crystal & symmetry & case & theory & result & expt. \\
\hline
ZrNCl & P3m1, trigonal & - & r2SCAN+D4 & average volume per atom 19.0 A^3/atom & ZrNCl (R-3m): volume 17.29 Å³/atom (diffraction) \\
WSTe & - & sheet & HSE06 & calculated energy gap 1.78 eV & - \\
Ti₉S₁₀ & P6̄m2, hexagonal & - & PBE & mass density 4.10 g/cm³; energy above the lowest-energy combination of other phases 45 meV per atom; atomization energy per atom 5.56 eV atom⁻¹; Fermi-level density of states 0.51 per eV per atom & - \\
V₂O₃F & Cmcm, orthorhombic & - & r2SCAN+U+rVV10 & maximum local magnetic moment 1.46 μB; spontaneous magnetization 0.55 T; ferromagnetic stabilization energy relative to the lowest competing magnetic order 2 meV per magnetic atom & - \\
β-Na₃AlF₆ & Fm3̄m, cubic & - & PBE & net spin moment 0.00 μB per atom & - \\
HgAsO₃ & P3̄1m, trigonal & - & r2SCAN+D4 & net spin moment 0.00 μB per atom & - \\
oldhamite (CaS) & - & - & r2SCAN & average electron effective mass 0.43 m₀ & - \\
KZnSb & P6₃/mmc, hexagonal & - & PBE & mass density 3.87 g/cm³; energy above the lowest-energy combination of other phases -93 meV per atom; atomization energy per atom 1.97 eV atom⁻¹ & - \\